Simulation summary

antifluorite sodium monoxide
functional: r2SCAN
volume: 13.8 Å³/atom
experimental value: volume = 14.25 Å³/atom (diffraction)

C₇H₈N₂O (#15)
functional: r2SCAN+rVV10
field gradient Vzz (O): -15.5 ×10²¹ V/m²
field gradient's asymmetry (O): 0.17
quadrupole coupling size (O): 9.57 MHz
highest NQR line (O): 2.85 MHz

film of zinc orthostannate (001) [Imma] [spinel (100)] on silver aluminum selenide (101) [I-42d]
functional: r2SCAN+rVV10
work of separation: 1.06 J/m²
shortest distance across: 1.76 Å

Rb3KNp2Te6 (C2/m)
functional: r2SCAN+rVV10
sizes of spin moments (with spin-orbit coupling, Np): 3.08 μB

Cs2Cu2SeS (Amm2)
functional: r2SCAN+rVV10 shifted to the HSE06 gap
refractive index at 589 nm (along a): 2.49
refractive index at 589 nm (along b): 1.90
refractive index at 589 nm (along c): 2.13

CsLuCdTe₃ (#63), (021)-oriented surface, top layer a half layer of Lu, then Te
functional: r2SCAN+rVV10
outer atoms move out from slab middle (Lu): -0.68 Å

rock-salt tantalum(IV) carbide
functional: r2SCAN
rms displacement along one axis at 0 K (Ta): 0.027 Å
rms displacement along one axis at 0 K (C): 0.049 Å

chalcopyrite CuBSe₂
functional: strained cells' levels (r2SCAN, without spin-orbit coupling)
holes' deformation potential: 1.6 eV

Nb₅Pd (#65), under biaxial strain of +1% in the (010) plane
functional: LDA
density of states within about 0.2 eV of the Fermi level: 0.885 states/eV per atom

TmNi2Ge2 (I4/mmm)
functional: r2SCAN
permittivity at 633 nm (ε2): 10

Y₂AgSn (#123)
functional: PBEsol
remark: without LO-TO splitting
highest zone-center phonon: 186 cm-1

film of aluminum(100) [Fm-3m] on barium orthostannate (001) [I4/mmm], coincidence cell 2
functional: r2SCAN+rVV10
remark: this method failed a lab check: work of separation
work of separation: 0.791 J/m²

LaLuS₂ (#166)
functional: WC+SOC
density of states within about 0.2 eV of the Fermi level: 0.463 states/eV per atom
mean Fermi velocity: 6.045 10⁵ m/s

ZrSnGe2 (Cmcm)
functional: r2SCAN
formation energy: -0.40 eV/atom

Ca₂ThH₈ (#71)
functional: r2SCAN
volume: 10.6 Å³/atom

Zn₃WN₄ (#121), at T = 300 K
functional: r2SCAN
median free path (heat carriers): 180 nm
median speed (heat carriers): 2.9 km/s
median lifetime (heat carriers): 47 ps